{"compound": "ScCrO2Cl2", "space_group": "Pmm2", "method": "r2SCAN+U+rVV10", "magnetic moment at the Cr site [μB]": 2.49}
{"compound": "TlMnFe2Br8", "space_group": "Cm", "method": "r2SCAN+U+rVV10", "magnetic moment at the Mn site [μB]": -4.46}
{"compound": "TiCoNi", "space_group": "P3̄m1, trigonal", "method": "DFT-r2SCAN", "magnetic moment at the Ti site [μB]": -0.25, "magnetic moment at the Co site [μB]": 1.24}
{"compound": "Pd2MnIn", "space_group": "Fm-3m", "method": "DFT-r2SCAN", "magnetic moment at the Pd site [μB]": 0.11, "magnetic moment at the Mn site [μB]": 4.22, "measured": "ordered moment = 4.3 μB (powder, for Mn, neutron diffraction)"}
{"compound": "Fe2CuAl", "space_group": "F-43m", "method": "DFT-r2SCAN", "magnetic moment at the Cu site [μB]": 0.07, "magnetic moment at the Al site [μB]": -0.06}
{"compound": "RbSrNpBr6", "space_group": "P-31c", "method": "r2SCAN+U", "magnetic moment at the Np site [μB]": 3.78}
{"compound": "BiMoO₄", "space_group": "Cmcm, orthorhombic", "method": "r2SCAN+U", "magnetic moment at the Mo site [μB]": 0.64}
{"compound": "Cs₄VS₄", "space_group": "P4₂/nmc, tetragonal", "method": "r2SCAN+rVV10", "magnetic moment at the V site [μB]": 0.88}
{"compound": "K₂Cu(C₂O₄)₂·4H₂O", "space_group": "P2₁/c, monoclinic", "method": "r2SCAN+U+rVV10", "magnetic moment at the Cu site [μB]": 0.70}
{"compound": "Rb3OsCl8", "space_group": "P63mc", "method": "r2SCAN+rVV10", "magnetic moment at the Os site [μB]": 1.56}
{"compound": "Ag4CuCl7", "space_group": "Cm", "method": "r2SCAN+U+rVV10", "magnetic moment at the Cu site [μB]": 0.55}
{"compound": "Li2FePuO6", "space_group": "R3", "method": "r2SCAN+U", "magnetic moment at the Fe site [μB]": 3.92, "magnetic moment at the Pu site [μB]": 1.44}
{"compound": "YSc4Si4", "space_group": "P212121", "method": "DFT-r2SCAN", "magnetic moment at the Y site [μB]": 0.08}
{"compound": "CsAmSe2", "space_group": "P63/mmc", "method": "r2SCAN+rVV10", "magnetic moment at the Am site [μB]": 6.01, "magnetic moment at the Se site [μB]": -0.14}
{"compound": "Ni₅GaSe₈", "space_group": "F4̄3m, cubic", "method": "DFT-r2SCAN", "magnetic moment at the Ga site [μB]": 0.04}
{"compound": "Fe₂Al", "space_group": "Immm, orthorhombic", "method": "DFT-r2SCAN", "magnetic moment at the Fe site [μB]": 2.63, "magnetic moment at the Al site [μB]": -0.10}